compound & space group & system & method & remark & result & experiment \\
\hline
CuMg2InS4 & I-42m & - & r2SCAN & - & rms vibrational amplitude of copper along a single axis at T = 298 K 0.135 Å; rms vibrational amplitude of magnesium along a single axis at T = 298 K 0.111 Å; rms vibrational amplitude of indium along a single axis at T = 298 K 0.105 Å; rms vibrational amplitude of sulfur along a single axis at T = 298 K 0.103 Å & - \\
MgZr4S8 & C2/m & - & r2SCAN & - & shear elastic modulus 32.1 GPa; modulus of elasticity in tension 80.1 GPa; Poisson's ratio σ 0.25; density 3.76 g/cc; bulk modulus 49.1 GPa; A^U 1.3 & - \\
ML GaSe in contact with Ga(010) & - & - & r²SCAN+rVV10 & - & unrelaxed work of adhesion 0.292 J/m^2; interlayer distance 3.23 Å; contact work function 4.76 eV & - \\
amorphous Zn62In24Ga14 oxide & - & - & r²SCAN+rVV10 & a learned potential made the glass & mean Born effective charge of gallium 2.88 e; mean Born effective charge of indium 3.20 e; mean Born effective charge of oxygen -2.08 e; mean Born effective charge of zinc 2.10 e & - \\
Fe7Sb10O18Br8 & P-1 & - & r²SCAN+U+rVV10 & - & volume per atom 19 Å^3/atom & volume = 18.91 Å³/atom (293 K, diffraction) \\
CaPdAs & P-6m2 & - & r2SCAN & - & average DOS within approximately ±0.2 eV of the Fermi level 0.432 states/eV per atom; average Fermi velocity 6.551 10⁵ m/s; Drude ħω_p (rms average over x, y and z) 5.203 eV; ħω_p,ab 5.924 eV; Drude plasma frequency for light polarized along c 3.319 eV; (ρλ)_avg over directions 13.76 10⁻¹⁶ Ω m² & - \\
Na4SnS4 & P-42_1c & - & r2SCAN & - & constant-volume specific heat capacity at 298 K 0.616 kJ/(kg K) & - \\
perovskite SrHfS3 & Pnma & substitutional Nb on the Hf site & r²SCAN with HSE06 band edges & further charges may be stable & ZPL for capture of a valence-band hole (initial charge state 0) 1.52 eV; E_rel (h⁺ capture at q = 0) 0.31 eV; mean energy of the phonons coupled to hole capture by a centre of charge 0 39 meV; Huang–Rhys factor (lower bound) for hole capture in the 0 charge state 8.1; classical barrier height E_b for nonradiative h⁺ capture at q = 0 1.18 eV; emission peak energy for radiative hole capture in charge state 0 1.21 eV & - \\